First-principles data

SbSeI (Pnma) (at the r2SCAN+rVV10 geometry) was studied in r2SCAN+rVV10 with independent particles and HSE06's gap, where absorption reaches 1 per μm (remark: by direct transitions alone, 0.11 eV above the indirect gap), where its calculated optical gap equals 2.10 eV. When SbSeI (Pnma) is measured, the band gap is 1.7 eV (powder, diffuse reflectance).